DFT results

TM gives Y3NiIn2Al3 in P-62m a density of states within about 0.2 eV of the Fermi energy of 0.347 states/eV per atom.

r2SCAN predicts that hexagonal HfMoNi6 in P-6m2 has a Fermi-level DOS including spin-orbit effects of 0.62 per eV per atom.

HSE06 predicts that rhombohedral perovskite cesium germanium bromide has a calculated VBM–CBM gap of 1.5 eV.

r2SCAN+rVV10 predicts that monoclinic SrPdPtBi2 in P21/m has an elastic stiffness constant C11 of 108 GPa, an elastic stiffness constant C12 of 61.8 GPa, an elastic stiffness constant C13 of 73.9 GPa, an elastic stiffness constant C22 of 104 GPa, an elastic stiffness constant C23 of 68.4 GPa and an elastic stiffness constant C33 of 106 GPa.

LDA+SOC predicts that cubic perovskite strontium ferrate(IV) has a net spin moment of 0.7 Bohr magnetons per atom. In experiments on it, the saturation moment per atom is 0.7 μB (in a saturating field, 4 K, pulsed-field magnetization along [111]).

r2SCAN+rVV10 shifted to the HSE06 gap gives tetragonal BaAgTeCl in P4/nmm a RI (long-wavelength limit) of 2.47, a high-frequency relative permittivity of 6.08, an optical constant n at 589 nm of 2.68, a long-wavelength Δn of 0.143, a birefringence Δn at 589 nm of 0.217 and a direct absorption onset at α = 1 μm⁻¹ of 2.79 eV.

rVV10 gives Ge substituting for Ga (site 4 of 7) in Ga7AlSe5S3 in P3m1 (1 in 21) (remark: doubtful) a total magnetic moment per cell of 0.250 μB and a maximum atom-resolved spin moment of 0.041 μB.

r2SCAN predicts that a (101) slab of orthorhombic Y2ZnS4 in Pnma has a VBM depth below vacuum of 5.8 eV.

r2SCAN+rVV10 predicts that GeSc2Te4 in R-3m has a ρ of 5.121 g/cc, a mean nearest-neighbour (NN) spacing of 2.805 Å, a lattice parameter a of 3.922 Å, a lattice constant c of 49.15 Å and a closest interatomic contact involving scandium of 2.793 Å.

r2SCAN predicts that orthorhombic WRh2 in Pnma has a ρ of 15.10 g/cc, a formation energy with respect to competing phases of -16 meV/atom, an atomization energy per atom of 6.55 eV atom⁻¹ and a N(EF) of 0.49 per eV per atom.

r2SCAN predicts that orthorhombic MgPdGa4 in Cmcm has an ε″ (interband, 0.5 eV) of 97, an ε″ (interband, 0.75 eV) of 80, an ε″ (interband, 1 eV) of 61, an ε″ (interband, 1.25 eV) of 48, an ε″ (interband, 1.5 eV) of 39 and an ε″ (interband, 2 eV) of 36.

r2SCAN predicts that tetragonal Ti2Nb2Ni2C in I-4m2 has a closest Ti–C contact distance of 2.12 Å, a closest Nb–C contact distance of 2.14 Å and a closest Ti–Ni contact distance of 2.46 Å.

r2SCAN+D3(BJ)-ATM gives CsRbAu2F8 in Imm2 a formation enthalpy of -2.0 eV atom⁻¹.

r2SCAN gives trigonal ThCu2P2 in P-3m1 (T = 600 K) a lattice heat conductivity of 3.3 W m⁻¹ K⁻¹, a lattice thermal conductivity κ_pure of isotopically pure material of 3.4 W m⁻¹ K⁻¹, a lattice contribution to the thermal conductivity with 100 nm grains of 2.7 W m⁻¹ K⁻¹, a lattice thermal diffusivity of 1.5 mm²/s, a heat capacity at constant volume (Cv) of 2.25 MJ/(m³ K) and an anharmonic linewidth/frequency (heat-capacity-weighted, %) of 2.7.

r2SCAN+rVV10 predicts that monoclinic MnGeSe4 in P2/m has a vibrational free energy at 50 K of 29 meV/atom, a vibrational free energy at 100 K of 25 meV/atom, a vibrational free energy at 200 K of 5 meV/atom, a vibrational free energy at 298 K of -27 meV/atom, a vibrational free energy at 600 K of -165 meV/atom and a vibrational free energy at 1000 K of -408 meV/atom.

r2SCAN predicts that trigonal MgZn4O5 in P3m1 (T = 600 K) has a median mean free path of heat-carrying phonons of 29 nm, a median group velocity of heat-carrying phonons of 2.8 km/s and a median τ of heat-carrying phonons of 12 ps.

r2SCAN predicts that cheremnykhite (Pb3Zn3V2TeO14) has an energy above the convex hull of 0.0 meV/atom, an atomization energy per atom of 4.62 eV atom⁻¹, a ρ of 6.30 g/cc and an energy of formation including the spin-orbit interaction of -1.785 eV atom⁻¹. Experiment gives Pb3Zn3V2TeO14 (P321) a density of 6.343 g/cm³ (trigonal, X-ray density).

r2SCAN gives hexagonal Nb4InC2N in P-6m2 a mean atomic volume of 14 A^3/atom.

r2SCAN gives orthorhombic RuCuZn2 in Cmcm a formation enthalpy of -0.1 eV atom⁻¹.

r2SCAN gives tetragonal Nb5Ir4Au in P4/mmm an electronic density of states at the Fermi level N(EF) of 0.77 per eV per atom.

r2SCAN with HSE06 band edges predicts that Eu on the Y site in monoclinic yttrium fluoroselenide (YSeF) in P21/m (2e (0.54, 0.25, 0.37), under optimal growth conditions for forming this defect) has a formation energy at the VBM for charge state +1 of 0.82 eV, a formation energy at the VBM for charge state 0 of 0.55 eV and a formation energy at the VBM for charge state -1 of 1.86 eV.

HSE06 gives Ba2NbO4 in I4/mmm (remark: doubtful: it includes the strain energy of another functional's geometry) a formation enthalpy of -2.9 eV atom⁻¹.

r2SCAN+rVV10 gives BaMo6Te3S3 in P-6 a main component Vzz of the EFG tensor at Ba of 8.79 ×10²¹ V/m², an EFG asymmetry parameter η at the Ba site of 0.00, a Ba quadrupolar coupling constant CQ (absolute value) of 50.2 MHz, a highest NQR transition frequency for Ba of 25.1 MHz, a main component Vzz of the EFG tensor at Te of 17.3 ×10²¹ V/m² and an EFG asymmetry parameter η at the Te site of 0.68.

the study of adsorption in HSE06+D4 (starting from r2SCAN's structures) predicts that a (0001) slab of trigonal Pt2Ag in P-3m1 has an E_ads(S) from HSE06+D4 of -1.627 eV.